Compound; Symmetry; Case; Theory; Volume [Å³ per atom]; measured
orthorhombic CdZnSeTe; No. 24; -; DFT (r2SCAN); 28.6; -
tetragonal Cs2MgCl4; No. 139; -; optB88-vdW; 31.0; Cs2MgCl4 (Pnma): volume = 34.72 Å³/atom (diffraction)
tetragonal TaPd3Au4; No. 99; -; DFT (r2SCAN); 16.4; -
monoclinic PbIn16Se7S16; No. 5; -; hybrid DFT (HSE06); 31.5; -
triclinic CaPb3Ga4O10; No. 1; -; DFT (r2SCAN); 13.3; -
orthorhombic CaV2O6 (calcium metavanadate); No. 60; -; hybrid DFT (HSE06); 11.3; -
MnFe3Al6; Amm2; -; PET-OMat-S (machine-learned potential); 12.6; -
rhombohedral Sc4PdCu2Ag; No. 166; -; DFT (r2SCAN); 18.0; -
C6Cl4O2; P21/c; -1.5% biaxial strain in the (001) plane; r2SCAN+D3(BJ); 16.4; unstrained C6Cl4O2 (P21/c): volume = 17.01 Å³/atom (100 K, diffraction)
orthorhombic Rh4SnSb; No. 31; -; DFT (r2SCAN); 15.9; -
trigonal La3Al4Ge6; No. 164; -; DFT (r2SCAN); 22.9; -
orthorhombic Y5RhAu2; No. 55; -; DFT (r2SCAN); 25.2; -
orthorhombic CaCoIn; No. 62; -; DFT (PBEsol); 20.1; -
orthorhombic Re5Ga; No. 65; -; MACE-MPA-0 (machine-learned potential); 15.1; -
triclinic Co4Ni7Rh; No. 2; -; DFT (r2SCAN); 10.9; -
tetragonal Hf3Os2Bi2; No. 139; -; DFT (r2SCAN); 22.3; -
monoclinic MgTeBr; No. 10; -; r2SCAN+rVV10; 27.9; -
orthorhombic SrCaZnBiAs; No. 36; -; DFT (PBEsol); 27.1; -
orthorhombic YBi2Cu3O3Se3; No. 59; -; DFT (r2SCAN); 16.9; -
orthorhombic IrPSe; No. 31; -; DFT (r2SCAN); 17.1; -
cubic CaF2 (calcium difluoride); No. 225; +3% biaxial strain in the (110) plane; DFT (LDA); 13.3; unstrained CaF2 (Fm-3m): volume = 13.59 Å³/atom (298 K, diffraction)
monoclinic VSnSe3Te; No. 8; -; r2SCAN+D3(BJ); 25.4; -
triclinic Li6TcO6; No. 2; -; DFT (r2SCAN); 9.6; -
TiCo7; Fm-3m; -1.5% biaxial strain in the (001) plane; MEAM (force field); 11.4; -
ThFe6Ni6; P4/nmm; -; DFT (r2SCAN); 12.8; -
triclinic C38H12F10N4; No. 2; -; r2SCAN+rVV10; 10.6; -
tetragonal PtZn2Ga; No. 123; -; hybrid DFT (HSE06); 15.1; -
BaPd; Fm-3m; -; DFT (r2SCAN); 33.6; -
ZrAuAl; F-43m; -; rSCAN; 20.7; -
Ca3MoO6; R3; -; DFT (PBEsol); 13.1; -
MgZnSi2O6 orthopyroxene; -; -; DFT (r2SCAN); 10.8; -
cubic ordered Hf0.5Ti0.5Mn; No. 225; -; DFT (r2SCAN); 16.3; -